Simulation summary

DFT (r2SCAN) gives Ag2ZnSbS4 [I-4] a volume of 23.7 Å³ per atom.
hybrid DFT (HSE06) gives Ca2Pd4SiGeBi2 [Amm2] a volume of 21.5 Å³ per atom.
r2SCAN+SOC gives ordered Ba0.25Sr0.75ZnIn [Pm] a volume of 27.3 Å³ per atom.
Experiment gives BiSbO4 (C2/c) a volume of 12.86 Å³/atom (293 K, diffraction). DFT (r2SCAN) predicts that bismuth antimonate (BiSbO4) [Cmmm] has a volume of 14.3 Å³ per atom.
DFT (r2SCAN) predicts that Pd2AsTe [P21/c] has a volume of 19.7 Å³ per atom.
PET-OMAD-S (machine-learned potential) predicts that zirconium titanium carbide (Zr2Ti2C3) [C2/m] has a volume of 13.1 Å³ per atom.
DFT (r2SCAN) gives intermetallic Ni5Pd6Cu [Immm] a volume of 13.0 Å³ per atom.
DFT (r2SCAN) gives intermetallic NbFe2Pt3 [P4/mmm] a volume of 14.7 Å³ per atom.